When RuBi4Br2 [I4/m] (+3% equibiaxial strain in (110)) is calculated with HSE06+D3(BJ) (remark: doubtful: the cells may differ in a second way, such as a distortion that only some of them made, so their differences needn't come from the stated change), the theoretical smallest direct gap is 1.202 eV.
When Ga7AlTeSe7 [P3m1] (+0.5% uniaxial strain along [1-100]) is calculated with HSE06+D3, the theoretical smallest direct gap is 1.512 eV, the energy difference ΔE with respect to the unstrained lattice is -0.397 meV per atom and the uniaxial stress (+ tensile, − compressive) is 0.400 GPa.
We ran r2SCAN+rVV10 on Pb4GeTe5 [I4] and found that its theoretical smallest direct gap is 1.054 eV.
We ran PBEsol on Cs2Hg2Br2I3Cl [Pm] (uniaxial strain ∥ [001]: +0.8%) and found that its theoretical smallest direct gap is 2.061 eV.
When CN [Pnnm] (at 8 gigapascals) is calculated with HSE12s, the theoretical smallest direct gap is 6.513 eV and the reciprocal of the direction-averaged inverse hole effective mass is 0.613 mₑ.
When NaSbS2 (alloy, Fm-3m) is measured, the smallest direct gap is 2.0 eV (film, optical absorption). We ran r2SCAN on the (001) surface of monoclinic NaSbS2 [C2/c] (11.3 Å film) and found that its theoretical smallest direct gap is 1.067 eV.
When CuHg2GaTe4 [I-42m] is calculated with HSE06, the theoretical smallest direct gap is 0.532 eV.
We ran TASK on ordered Mg0.8Zn0.2O [I4/mmm] (at 6 gigapascals) and found that its theoretical smallest direct gap is 5.914 eV.
We ran LDA on strontium pyrophosphate [C2/m] and found that its theoretical smallest direct gap is 4.985 eV.
When Zn5S4Se [I-4m2] is calculated with HSE06, the theoretical smallest direct gap is 3.097 eV.
When CuAl2S3I [Cm] (uniaxial strain ∥ [100]: +3%) is calculated with HSE03, the theoretical smallest direct gap is 2.631 eV.
Measurements on InSe (rhombohedral, R3m) at ambient pressure find a smallest direct gap of 1.35 eV. We ran evGW0@r2SCAN on gamma-indium monoselenide [R3m] (at 3 gigapascals) and found that its theoretical smallest direct gap is 1.430 eV.